DFT results

| formula | space group | case | observed | functional | result |
|---|---|---|---|---|---|
| Pd12InGa3 | P4/mmm | - | - | r²SCAN | number of electrons in occupied 4s states per Ga atom 1.2; occupied Ga 4s band center relative to the Fermi level -6.48 eV; number of electrons in occupied 4p states per Ga atom 1.9; occupied Ga 4p band center relative to the Fermi level -3.83 eV |
| GaVO3 | Cmcm | - | - | r2SCAN+U | C11 341 GPa; C12 184 GPa; C13 90.0 GPa; C22 359 GPa; C23 109 GPa; C33 384 GPa |
| tetragonal GaAcCaO4 | I4mm | - | - | r²SCAN | calculated direct band gap 4.152 eV |
| orthorhombic GaNi3Nb2 | Fmmm | - | - | r²SCAN | V/N 13.3 Å^3/atom |
| tetragonal SrGeO4H2 | I-42d | - | - | HSE06 | calculated band gap 6.17 eV |
| hexagonal Co3N | - | - | - | LDA | electronic density of states near the Fermi level (within about 0.2 eV) 1.224 states/eV per atom; spin polarization around the Fermi energy -38.09 %; maximum local spin moment 0.733 Bohr magnetons |
| tetragonal TiLaTlO4 | P4/nmm | - | - | HSE06 | calculated band gap 3.56 eV |
| trigonal SnHfSSe3 | P3m1 | at 1.5 GPa | - | HISS | calculated band gap 1.45 eV |
| hexagonal PtYAs | P6_3/mmc | - | - | r²SCAN | root-mean-square displacement of Y along one axis at 0 K 0.041 Å; root-mean-square displacement of Pt along one axis at 0 K 0.035 Å; root-mean-square displacement of As along one axis at 0 K 0.040 Å |
| Cs2SrPu3O12 | P-1 | - | - | r2SCAN+U | total spin magnetic moment with spin-orbit coupling 1.91 μB per formula unit |
| tetragonal ZnCd2Ge2O7 | P-42_1m | - | - | HSE06 | calculated direct band gap 3.075 eV |
| triclinic C12H14N2O3S | P-1 | - | - | r2SCAN+rVV10 | m*_DOS (electrons) 4.9 mₑ; N_c at 300 K 2.7e+20 cm^-3; gap to the next-higher conduction band 0.35 eV; effective mass of holes 33 mₑ; effective hole mass for density of states calculations 17 mₑ; valence-band effective DOS at 300 K 1.7e+21 cm^-3 |
| orthorhombic Rh8GeSb2 | Immm | - | - | r²SCAN | calculated band gap 0.00 eV |
| Tl2AgPSe4 | I-4 | - | - | HSE06 | calculated minimum direct energy gap 1.77 eV; calculated electronic band gap E_g with SOC included 1.65 eV; calculated direct band gap with SOC 1.65 eV |
| tetragonal Sn3Sc4La2O2 | I4/mmm | - | - | r²SCAN | magnetization 0.072 T; electron spin polarisation at ε_F 7 % |
| SnWO4 | P213 | - | SnWO4 (Pnna): volume 13.65 Å³/atom (diffraction) | PBEsol | V/N 16.3 Å^3/atom |